Simulation summary

At the r2SCAN+rVV10 shifted to the HSE06 gap level, gold difluoride [Cmce] shows a refractive index at long wavelengths of 2.32, an electronic permittivity of 5.37, a refractive index at 589 nm of 2.90, a birefringence at long wavelengths of 0.917, a birefringence at 589 nm of 1.698 and an onset of direct absorption at 1 per μm of 2.49 eV. At the HSE level, Ti$_2$Lu$_2$O$_5$Se$_2$ [I4/mmm] shows a computed least direct gap of 1.22 eV, a computed band gap with spin-orbit coupling of 1.02 eV and a computed least direct gap with spin-orbit coupling of 1.02 eV. According to r²SCAN, LaY2LuO6 [P3m1] (-1% biaxial strain in the (0001) plane) has a static dielectric constant of 20.3. According to r2SCAN+rVV10 shifted to the HSE06 gap, MgTe [P63/m] has a refractive index at 589 nm (across c) of 2.20 and a refractive index at 589 nm (along c) of 2.23. According to HSE, ordered MgTe$_{0.5}$Se$_{0.5}$ [I$\bar{4}$2d] has a computed band gap of 3.27 eV. At the r2SCAN + SOC level, L21 TiCo$_2$Si shows a spin magnetisation of 0.50 T. As measured, TiCo2Si (Fm-3m) has a saturation moment per atom of 0.49 μB (L2_1 Heusler, 5 K, SQUID magnetometry). According to r2SCAN + SOC, Al$_2$Ir$_3$V [P4/mmm] has a magnetic anisotropy constant of 0.59 MJ/m³ and a magnetic anisotropy energy of 0.30 meV per magnetic atom. According to rVV10, TiHf$_2$Te$_6$ [P$\bar{3}$m1] (ε$_{biax}$ = -1% in the (0001) plane) has a volume of 29.8 Å³/atom.